Within r²SCAN, HfCo2Au (P4/mmm, no. 123) is found to have a total DOS at the Fermi energy calculated with SOC of 0.28 per eV per atom.
Within r²SCAN+rVV10, Ce4FeBi2 (I4/mmm, no. 139) is found to have a site-resolved magnetic moment (Fe) of -0.24 μ_B and a site-resolved magnetic moment (Bi) of -0.03 μ_B.
Ca2NiPd4Ge3 (P-4m2, no. 115) was studied in r²SCAN, where its plasma frequency equals 4.15 eV, its Fermi-surface rms average of vF equals 4.47 ×10⁵ m/s, its resistivity–mean free path product (ρλ) equals 13.3 ×10⁻¹⁶ Ω m², its lowest plasma frequency ωp equals 2.70 eV, its largest principal plasma frequency equals 4.71 eV and its ρ × λ (best axis) equals 10.5 ×10⁻¹⁶ Ω m².
Within r²SCAN+rVV10, La6As5S (C2/m) is found to have an absorptive part of the interband relative permittivity at 0.5 eV of 0.53, an absorptive part of the interband relative permittivity at 0.75 eV of 0.16, an absorptive part of the interband relative permittivity at 1 eV of 0.07, an absorptive part of the interband relative permittivity at 1.25 eV of 0.61, an absorptive part of the interband relative permittivity at 1.5 eV of 3.6 and an absorptive part of the interband relative permittivity at 2 eV of 7.6.
Within r²SCAN, CsCrTe2O8 (P-3, no. 147) is found to have a splitting between the top valence band and the next same-spin band of 0.13 eV.
ReB2-type OsB2 was studied in PBEsol + spin-orbit coupling, where its temperature coefficient of resistance (TCR) at 300 K equals 0.40 % per K, its 77 K resistivity equals 6.8 μΩ-cm, its 8 nm wire resistivity at 300 K along the best of three axes equals 40 μΩ-cm, its current-weighted average electron MFP ⟨ℓ⟩ at 300 K equals 3.9 nm, its Drude relaxation time at 300 K equals 8.4 fs and its electronic heat conductivity λe at 300 K by the Wiedemann–Franz–Lorenz law equals 15 W m-1 K-1.
Within r²SCAN, Au7ZnIn2Sb2 (I4/mmm, no. 139) is found to have a total DOS at the Fermi energy calculated with SOC of 0.37 per eV per atom.
Ni12Pt3Cu (P4/mmm, no. 123) was studied in r²SCAN + spin-orbit coupling, where its spin contribution to the magnetization equals 0.64 T.
Valence-band holes in half-Heusler HfIrBi was studied in r²SCAN + spin-orbit coupling (remark: The undoped crystal's own electrons and holes change the coefficient by 10 μV/K or more up to 10¹⁹ per cm³ at 300 K, up to 10²⁰ at 600 K and up to 10²⁰ at 900 K, and the second set's often at heavier doping and lower temperature too. Those values, of which some even have their sign reversed, hang on the gap, and on giving electrons and holes the same relaxation time. HSE06 gives these bands no gap), where its absolute Seebeck coefficient S(T = 900 K) at doping level N = 1e+18 cm⁻³ equals -15 μV K⁻¹, its absolute Seebeck coefficient S(T = 900 K) at doping level N = 1e+19 cm⁻³ equals 9 μV K⁻¹, its absolute Seebeck coefficient S(T = 900 K) at doping level N = 1e+20 cm⁻³ equals 162 μV K⁻¹ and its absolute Seebeck coefficient S(T = 900 K) at doping level N = 1e+21 cm⁻³ equals 126 μV K⁻¹.
Within r²SCAN, CoPd2S2 (Ibam) is found to have a nearest-neighbour Co–S distance of 2.20 angstrom and a nearest-neighbour Pd–S distance of 2.36 angstrom.
SrMg2(AsO4)2 (P-1, no. 2) (at 600 K) was studied in r²SCAN, where its frequency below which phonons contribute 50% of κL equals 58 cm⁻¹ and its frequency below which phonons contribute 90% of κL equals 177 cm⁻¹.
amorphous Sb0.4Se0.38S0.22 was studied in r²SCAN+rVV10 (remark: a learned potential made the glass), where its density ρ equals 4.76 g/cc.
Within r²SCAN, TiPt7 (I4/mmm, no. 139) is found to have an ε′(633 nm) of -14 and an absorptive part ε2 of the complex permittivity for 633 nm light of 31.
PdCuGa (C2/m) was studied in r²SCAN, where its nearest-neighbour Cu–Ga distance equals 2.53 angstrom and its nearest-neighbour Pd–Ga distance equals 2.56 angstrom.
NiPS3 (C2/m) was studied in r²SCAN+rVV10 (remark: without LO-TO splitting), where its ω_max(Γ) equals 574 cm⁻¹. Experimentally, it has a highest zone-centre phonon of 588.4 cm⁻¹ (monoclinic layered, single crystal, 300 K, Raman).
Hf2SnSe6 (C2/m, no. 12) was studied in LDA (remark: doubtful: it includes the strain energy of another functional's geometry), where its formation energy per atom equals -0.97 eV per atom.
KSn2I6 (C2/m) was studied in r²SCAN+rVV10, where its volume-normalised absorption cross-section of a small spherical particle in water over 400–700 nm equals 7.8 μm²/μm³ and its volume-normalised absorption cross-section of a small spherical particle in water over 700–1350 nm equals 13 μm²/μm³.
Within HSE, Sc2(TeO3)3 (P21/c) is found to have a computed Eg (direct) of 4.74 eV and a computed band gap including spin-orbit coupling of 4.65 eV.
Within r²SCAN with HSE06 band edges, Ni on the Al site (NiAl) in rhombohedral Al4C3 (site 6c at 0 0 0.29) is found to have a FWHM at 300 K of the luminescence from hole capture by a centre of charge -2 of 0.42 eV.
ordered HgSe0.8S0.2 (R3m, no. 160) was studied in r²SCAN+rVV10, where its average volume of mercury atoms by Bader partitioning equals 26.9 Å^3, its average volume of selenium atoms by Bader partitioning equals 30.4 Å^3 and its average volume of sulfur atoms by Bader partitioning equals 27.1 Å^3.
Pr2ZnMnO6 (C2/m, no. 12) was studied in r²SCAN+U, where its me* (DOS) equals 1.1 m_0, its conduction band effective density of states Nc at 300 K equals 3e+19 cm⁻³, its separation between the lowest conduction band and the next one of the same spin equals 0.61 eV, its effective mass of a hole (m*h) equals 1.2 m_0, its mh* (DOS) equals 3.3 m_0 and its valence band effective density of states Nv at 300 K equals 1.5e+20 cm⁻³.
Within r²SCAN, BaAgAlSn2 (I-4m2, no. 119) is found to have a number of 5p electrons per barium atom in filled states of 6.0, a Ba 5p-band center vs. EF (occupied states) of -14.22 eV, a number of 4d electrons per silver atom in filled states of 9.8, an Ag 4d-band center vs. EF (occupied states) of -5.21 eV, a number of 3p electrons per aluminum atom in filled states of 2.2 and an Al 3p-band center vs. EF (occupied states) of -3.96 eV.
An O vacancy next to a H interstitial (V_O–H_i) in bromellite (BeO) was studied in HSE (remark: the atom fills the vacancy), where its total spin moment for q = +1 equals 0 μ_B.
Within HSE, FeIBr5 (C2/c) is found to have a largest magnitude of the magnetisation integrated over one Fe-centred atomic sphere of 3.85 μ_B and a largest magnitude of the magnetisation integrated over one Br-centred atomic sphere of 0.17 μ_B.
Within r²SCAN+U, FeNbF6 (P-1) is found to have a magnetization M of 0.38 Bohr magnetons per atom.
Within r²SCAN, Ti8Sn2Sb (C2/m) is found to have a Fermi-level density of states of 0.56 per eV per atom.
Within HSE, Si on the O site (SiO) in amorphous La–Al–O (20 at.% La, 20 at.% Al and 60 at.% O) (mean over sites) (remark: this method missed its lab check; a learned potential made the glass) is found to have an E_vert(+1→+2) referenced to the valence band maximum of 2.12 eV, an unrelaxed charge transition level, energy below E_CBM, +1 → +2 in the +1 geometry of 3.14 eV, an E_vert(0→+1) referenced to the valence band maximum of 2.19 eV, an unrelaxed charge transition level, energy below E_CBM, 0 → +1 in the 0 geometry of 3.07 eV, an E_vert(-1→0) referenced to the valence band maximum of 2.68 eV and an unrelaxed charge transition level, energy below E_CBM, -1 → 0 in the -1 geometry of 2.59 eV.
Ba4As3 (I-43d) was studied in r²SCAN+rVV10, where its partial DOS of Ba 5d states at EF per eV and Ba atom equals 0.34, its partial DOS of As 4s states at EF per eV and As atom equals 0.009 and its partial DOS of As 4p states at EF per eV and As atom equals 2.12.
Within GGA-PBEsol, Si substituting for Al in Co2FeAl (Fm-3m) (1 in 8) is found to have a M_tot per cell of 40.29 μ_B and a maximum atom-resolved spin moment of 2.752 μ_B.
BaMg4SnSb2 (R-3m, no. 166) (temperature: 300) was studied in Boltzmann equation in r²SCAN, where its Tr(κL)/3 at 300 K from DFT (r2SCAN) and the Boltzmann transport equation equals 5.38 W m-1 K-1, its 300 K lattice thermal conductivity (LTC) in the lowest-κ direction from r2SCAN Boltzmann transport calculations equals 4.51 W m-1 K-1, its anisotropy factor κ_lat(max)/κ_lat(min) at T = 300 K from the BTE with the r2SCAN meta-GGA equals 1.29, its average phonon linewidth-to-frequency ratio at 300 K from the Boltzmann transport equation with r2SCAN equals 0.95 % and its ratio of coherence conductivity κc to total lattice thermal conductivity κL at 300 K (BTE with the r2SCAN functional) equals 1.82 %.
amorphous Hf0.51Zr0.24La0.18Y0.07O1.88 was studied in r²SCAN+rVV10 (remark: a learned potential made the glass), where its density ρ equals 7.656 g/cc, its E equals 131.717 GPa, its ⟨CN_cation⟩ equals 6.603, its bond length (mean) equals 2.208 angstrom and its energy of formation ΔEf equals -3.744 eV per atom.
Ag2Nb2S5 (P2_1/m, no. 11) was studied in r²SCAN+rVV10, where its average volume per atom equals 18.6 Å³ per atom.